enargite-type Cu3PSe4, interstitial Li, at the allowed chemical potentials that minimize its formation energy
functional: r²SCAN with HSE06 band edges
remark: further charges may be stable
formation energy with Fermi level in mid gap: 1.12 eV

Be3N2 [#194]
functional: r²SCAN with spin–orbit coupling
valence spin splitting: 0.00 meV
valence spin splitting coefficient α: 0.00 eV Å
conduction spin splitting: 0.00 meV
conduction spin splitting coefficient α: 0.00 eV Å

GaHf2C [#194]
functional: PBEsol with spin–orbit coupling
plasma energy (a): 4.8 eV
plasma energy (c): 1.9 eV

WMnAcKO6 [#7]
functional: DFT-HSE06
largest atomic moment: 4.21 μB
magnetisation: 0.00 T
lead of parallel spins over the best other order: -8 meV per magnetic atom

Ti2C [#164], fixed Zr2C cell
functional: AM05
density of states within about 0.2 eV of the Fermi level: 1.094 states/eV per atom
mean Fermi velocity: 1.978 10⁵ m/s

Al12CaSi4O27 [#147]
functional: DFT-r2SCAN
electron Frohlich coupling: 2.09
electron polaron binding: 190 meV
electron polaron mass: 0.69 m_e
mean longitudinal polar phonon: 88 meV

LuCeO3 [#62]
functional: DFT-HSE06
calculated least direct gap: 4.07 eV

Sc2CF2 [#12]
functional: DFT-r2SCAN
density: 3.04 g/cm³
energy above competing phases: 160 meV/atom
cohesive energy: 6.02 eV/atom

Ni2MgLaAs2 [#164]
functional: DFT-r2SCAN
shear modulus: 53.9 GPa
Young's modulus: 139 GPa
Poisson ratio: 0.29
density: 6.88 g/cm³
hydrostatic bulk modulus: 107 GPa
universal anisotropy index: 1.1

GaCrTaO6 [P42nm]
functional: r²SCAN+U
density: 7.09 g/cm³

Ti4MgCaO10 [#38]
functional: DD-r²SCANH
calculated smallest direct gap: 6.165 eV

Pd3NiTi8 [#123]
functional: DFT-r2SCAN
mean Bader basin volume (Ni): 18.2 Å³
mean Bader basin volume (Pd): 21.3 Å³

Ca2MgSi2O7 [P-421m]
functional: vdW-DF2
calculated band gap: 4.39 eV
measured: optical gap 7.0 eV (roughly, between 10 K and room temperature, from the excitation spectra of Eu²⁺)

F-43m ZnSe(110) on R-3m KErS2(10-14)
functional: r²SCAN+rVV10 with HSE06 band edges
remark: 4f levels left out
valence offset (film less substrate): 0.368 eV
conduction offset (film less substrate): -0.490 eV

RaLuSi4N7 [P63mc]
functional: DFT-r2SCAN
electron mass (in the ab plane): 0.39 m_e
electron mass (along c): 0.68 m_e

AlGa4P3Sb2 [#160]
functional: PET-MAD-S 1.6 (machine-learned potential)
bulk modulus: 65 GPa

CuNi2Sc3 [#164], biaxially strained by -2.4% in the (0001) plane, cell otherwise fixed
functional: DFT-HSE06
density of states within about 0.4 eV of the Fermi level: 0.514 states/eV per atom
energy relative to the unstrained cell: 15.19 meV/atom
mean in-plane stress, positive in tension: -6.560 GPa

Sb4Te3 [R-3m], holes
functional: r²SCAN with spin–orbit coupling
remark: The undoped crystal's own electrons and holes change the coefficient by 10 μV/K or more up to 10²⁰ per cm³ at 300 K, up to 10²⁰ at 600 K and up to 10²⁰ at 900 K, and the second set's often at heavier doping and lower temperature too. Those values, of which some even have their sign reversed, hang on the overlap, and on giving electrons and holes the same relaxation time. r2SCAN can close a real gap. HSE06 gives these bands no gap
Seebeck coefficient at 300 K (doping 1e+18 per cm³): 61 μV/K
Seebeck coefficient at 300 K (doping 1e+19 per cm³): 59 μV/K
Seebeck coefficient at 300 K (doping 1e+20 per cm³): 39 μV/K

Ga2Rb2P2S9 [#31]
functional: r²SCAN+rVV10
volume: 26.9 Å³ per atom
measured: volume 27.26 Å³/atom (293 K, diffraction)

InIr2Nb2 (100) [#127], thickness t = 7.7 Å
functional: DFT-PBEsol
surface energy: 2.44 J/m²

In3GaAlAs5 [Cm]
functional: AM05
energy of formation: -0.26 eV per atom

Th5CeS6 [#12]
functional: DFT-r2SCAN
nearest neighbours (Ce–S): 2.86 Å
nearest neighbours (Th–S): 2.86 Å

CoLiKCl4 [#11]
functional: r²SCAN+U+rVV10
calculated least direct gap: 3.51 eV

ZrSrF6 [#67], substitutional Cr impurity at the Zr site
functional: r²SCAN with HSE06 band edges
unpaired electrons (charge +2): 0.00
unpaired electrons (charge +1): 1
unpaired electrons (charge 0): 2
unpaired electrons (charge -1): 3
unpaired electrons (charge -2): 4